We ran derived from perturbation theory for the dielectric response (r²SCAN) on BiPSeS3 (P-1) and found that its birefringence within the layers is 0.325. When SnBi<sub>2</sub>Po<sub>2</sub>Te<sub>2</sub> (R-3m) is calculated with derived from perturbation theory for the dielectric response (r²SCAN), the largest principal refractive index is 6.72 and the mean Born charge of Bi is 7.57 e. When Al<sub>2</sub>BP<sub>3</sub> (P3m1) is calculated with GGA-PBEsol, the lowest optical phonon at the zone centre (negative if imaginary) is 88.61 cm⁻¹, the mean lattice thermal conductivity at 300 K is 29.62 W/(m K), the lattice thermal conductivity across the c axis at 300 K is 29.60 W/(m K), the lattice thermal conductivity along the c axis at 300 K is 29.66 W/(m K) and the mean lattice thermal conductivity at 300 K with a single isotope of each element is 29.75 W/(m K). Experiment gives NiMnO3 (R-3) a saturation moment per atom of 0.152 μB (0 K). When NiMnO<sub>3</sub> (P-31c) is calculated with r²SCAN+U, the magnetic moment is 0.00 μB per atom. When Li<sub>7</sub>Rh<sub>7</sub>B<sub>4</sub> (Cmmm) is calculated with GGA-PBEsol, the density is 6.18 g/cm³ and the states at Fermi level is 0.33 per eV per atom. Experimentally, FeS (NiAs type, P63/mmc) has a cohesive energy of 4.14 eV per atom. Experimentally, FeS (troilite, P-62c) has a density of 4.85 g/cm³ (calculated from X-ray cell). We ran r²SCAN+rVV10 on iron monosulfide (C2) and found that its density is 3.98 g/cm³, its energy above competing phases is 63 meV/atom, its cohesive energy is 4.47 eV/atom and its states at Fermi level is 0.24 per eV per atom. When Sr<sub>3</sub>Mg<sub>3</sub>CuHg<sub>2</sub> (P-62m) is calculated with r²SCAN, from the elastic constants, the longitudinal sound speed of a polycrystal is 3.00 km/s, the shear sound speed of a polycrystal is 1.36 km/s and the Debye temperature from the elastic constants is 146 K. Measurements on unstrained Mg2Si (Fm-3m) find a bulk modulus of 57 GPa. When β-dimagnesium silicide (+0.8% [111] uniaxial strain) is calculated with GGA-PBEsol, the bulk modulus is 55 GPa. When ordered AlAs<sub>0.75</sub>Sb<sub>0.25</sub> (Pmm2) is calculated with GGA-PBE (remark: doubtful), the static dielectric constant is 12.4. When Li3MgHg4 (Im-3m) is calculated with r²SCAN, the density is 9.43 g/cm³, the energy above competing phases is -2 meV/atom, the cohesive energy is 1.38 eV/atom and the states at Fermi level is 0.27 per eV per atom. Experiment gives BaAg2SnS4 (I222) a volume of 24.78 Å³/atom (diffraction). We ran r²SCAN on BaAg2SnS4 (I222) and found that its volume is 25.4 Å³ per atom. We ran PET-OMat-S (machine-learned potential) on NbRuGa<sub>2</sub> (I-4m2) and found that its elastic constant C44 is 27.92 GPa and its Poisson's ratio (Hill average) is 0.411. We ran PBEsol+DMFT at 600 K on BaLa<sub>2</sub>Cr<sub>2</sub>TiO<sub>9</sub> (P-3m1) (double counting: following, kelvin: 600) and found that its magnetic ions' share of the states at the poorer edge of the gap by DMFT, taken as 0 if there is no gap or a wide band sets it is 33 %. When KBr (Fm-3m) is measured, the volume is 35.69 Å³/atom (diffraction). We ran GGA-PBE on rock-salt KBr (Fm-3m) and found that its volume is 37.8 Å³ per atom. When ordered CdSe<sub>0.75</sub>S<sub>0.25</sub> (Cm) is calculated with GGA-PBEsol, the bulk modulus is 54 GPa. When NaCu<sub>4</sub>S<sub>4</sub> (P-3m1) is calculated with r²SCAN, the density is 4.46 g/cm³, the cohesive energy is 3.64 eV/atom and the states at Fermi level is 0.24 per eV per atom.